Crystal; Space group; Functional; Calculated band gap [eV]; lab value
NiGa2S4 (nickel gallium sulfide); P-3m1; hybrid DFT (HSE06); 2.09; optical gap 1.5 eV (trigonal layered, single crystal, reflectance with Kramers-Kronig analysis)